First-principles data

formula; symmetry; method; remark; formation enthalpy [eV/atom]; expt.
V3Mn4Si; R-3m; r2SCAN meta-GGA; -; -0.33; -
MgZnAl3; P21/m; r2SCAN meta-GGA; -; 0.05; -
lanthanum thorium silicide La₃ThSi₈; P6/mmm; r2SCAN meta-GGA; -; -0.66; -
copper germanide Cu₅Ge; C2/m; r2SCAN meta-GGA; -; 0.02; -
MnSn₂ (manganese distannide); I4/mcm; rev-vdW-DF2; -; 0.00; formation enthalpy -27.4 kJ/mol (tetragonal, 298 K)
RuO₂ (ruthenium oxide); P4₂/mnm; DFT (PBEsol); -; -1.11; formation enthalpy -305.1 kJ/mol (298 K, Kubaschewski thermochemical tables)
spinel ZnFe2O4; Fd-3m; r2SCAN+U; -; -1.71; formation enthalpy -1171.9 kJ/mol (franklinite, 298 K)
cobalt manganese sulfide CoMnS₄; P2₁/c; r2SCAN meta-GGA; -; -0.54; -
scandium cobalt antimonide Sc₃CoSb₂; Pnma; r2SCAN meta-GGA; -; -0.81; -
NaCa3Ta4N8; R-3m; r2SCAN meta-GGA; -; -1.38; -
Rb₂LiCmBr₆; Fm-3m; r2SCAN+rVV10; -; -1.98; -
intermetallic Rh₃Co₄Ni; Pm; BEEF-vdW; doubtful: it includes the strain energy of another functional's geometry; 0.08; -
Cs₂PbTeSe; P2₁/m; r2SCAN+rVV10; -; -1.02; -
manganese scandium zirconium sulfide Mn₂ScZrS₆; R3; r2SCAN meta-GGA; -; -1.47; -
C₁₅H₁₂CrN₂O₂S₂; P-1; r2SCAN+rVV10; -; -0.08; -
potassium barium antimonide KBaSb; P6₃/mmc; HSE06 hybrid DFT; -; -0.93; -